ErMo6Se8 (rhombohedral, R-3, Z = 3, hexagonal axes) by measurement -> unit cell volume 902.2 Å³, or 20.05 Å³ per atom
MnSb (NiAs type, P63/mmc, 4 atoms per cell, 298 K) by measurement -> unit cell volume 86.21 Å³, or 21.55 Å³ per atom
Rh2MnGe (L2_1 Heusler, Fm-3m, Z = 4) by measurement -> unit cell volume 219.3 Å³, or 13.70 Å³ per atom
Na3Ca3AlAs4 (hexagonal, P63mc, 22 atoms per cell) by measurement -> unit cell volume 551.6 Å³, or 25.07 Å³ per atom
Pu (bcc, Im-3m, 2 atoms per cell) by measurement -> unit cell volume 48.23 Å³, or 24.11 Å³ per atom
LaOF (β, P4/nmm, Z = 2) by measurement -> unit cell volume 97.67 Å³, or 16.28 Å³ per atom
SmSF (P4/nmm, 6 atoms per cell, diffraction) by measurement -> unit cell volume 103.8 Å³, or 17.29 Å³ per atom
TlGeI3 (Pnma, 20 atoms per cell, experimental cell quoted from ICSD 201144) by measurement -> unit cell volume 726.9 Å³, or 36.34 Å³ per atom